Crystal; Symmetry; Case; Functional; Remark; Highest-frequency Γ mode without LO–TO splitting [cm⁻¹]; observed
TiHg₂Cu₃; #164; -; DFT (PBEsol); without LO-TO splitting; 221; -
CdZn4SeTe4; Imm2; -; DFT (LDA); without LO-TO splitting; 225; -
W₃Te₅O; #8; -; r2SCAN+rVV10; without LO-TO splitting; 502; -
topaz-type Al₂GeO₄F₂; -; -; DFT (r2SCAN); without LO-TO splitting; 885; -
CdBe4S3Te2; Imm2; -; PET-OMAD-S (machine-learned potential); without LO-TO splitting; 566; -
La₂ZnNiSb₂; #187; -; DFT (PBEsol); without LO-TO splitting; 236; -
NaBaAgSnS₄; #82; pressure: 1 GPa; DFT (r2SCAN); without LO-TO splitting; 355; -
Zn₄B₆O₁₂Se; #217; -; DFT (r2SCAN); without LO-TO splitting; 1074; -
NaOsO3; R-3c; -; DFT (r2SCAN); without LO-TO splitting; 822; -
sodium pentasulfide; #62; -; DFT (r2SCAN); without LO-TO splitting; 494; highest zone-centre phonon = 488 cm⁻¹ (powder, Raman)
Co₂PtNi₃; #38; -; EAM (force field); without LO-TO splitting; 304; -
V4InC2As; P-6m2; -; DFT (PBEsol); without LO-TO splitting; 680; -
SrH₄P₂O₆; #2; -; r2SCAN+rVV10; without LO-TO splitting; 3256; -
InGa₂Te₂Se; #8; -; rVV10; without LO-TO splitting; 256; -
Ti₅Ir; #65; -; PET-OMat-S (machine-learned potential); without LO-TO splitting; 253; -
moganite (silicon dioxide); -; -; DFT (r2SCAN); without LO-TO splitting; 1199; SiO2 (P42/mnm): highest zone-centre phonon = 966.2 cm⁻¹ (Raman)
Sc₂HfRh₂; #164; -; DFT (r2SCAN); without LO-TO splitting; 243; -
Na₂TeSOF₄; #8; -; DFT (PBEsol); without LO-TO splitting; 839; -
Ca3SSe2; P-3m1; -; MACE-MPA-0+D3(BJ) (machine-learned potential); without LO-TO splitting; 284; -
hexagonal InFeO₃; -; pressure: 9 GPa; MACE-MPA-0 (machine-learned potential); "not the ground state; without LO-TO splitting"; 584; -
Pd₂CuIn; #123; -; DFT (PBEsol); without LO-TO splitting; 212; -
wolframite InTaO4; P2/c; -; DFT (PBEsol); without LO-TO splitting; 804; highest zone-centre phonon = 829 cm⁻¹ (powder, Raman scattering)
La₂RuZn₃; #166; -; SevenNet-0 (machine-learned potential); "doubtful: it relaxed to a cell whose proportions differ from the given one's by over 8%; without LO-TO splitting"; 192; -
BaMgCu₂P₂; #164; -; PET-MAD-S 1.6 (machine-learned potential); without LO-TO splitting; 269; -
ABBF; #146; -; r2SCAN+rVV10; without LO-TO splitting; 3553; -
zinc blende indium(III) antimonide; -; -; r2SCAN+rVV10; without LO-TO splitting; 177; highest zone-centre phonon = 179.6 cm⁻¹ (zincblende, 300 K, polarized micro-Raman)
Ba₃Sr₄O₇; #166; -; hybrid DFT (HSE06); without LO-TO splitting; 444; -
Ca₄BiAsO; #107; -; DFT (r2SCAN); without LO-TO splitting; 362; -
RbErO₂; #166; -; DFT (r2SCAN); without LO-TO splitting; 492; -
4H-Ge; P63/mmc; +3% shear strain between [0001] and [11-20]; MACE-MPA-0 (machine-learned potential); without LO-TO splitting; 275; unstrained Ge (Fd-3m): highest zone-centre phonon = 301 cm⁻¹ (Raman spectroscopy)
C₄H₆ClLiN₂; #29; -; r2SCAN+rVV10; without LO-TO splitting; 3127; -
Ba₃CrO₅; #140; -; r2SCAN+U; "has imaginary modes; without LO-TO splitting"; 763; -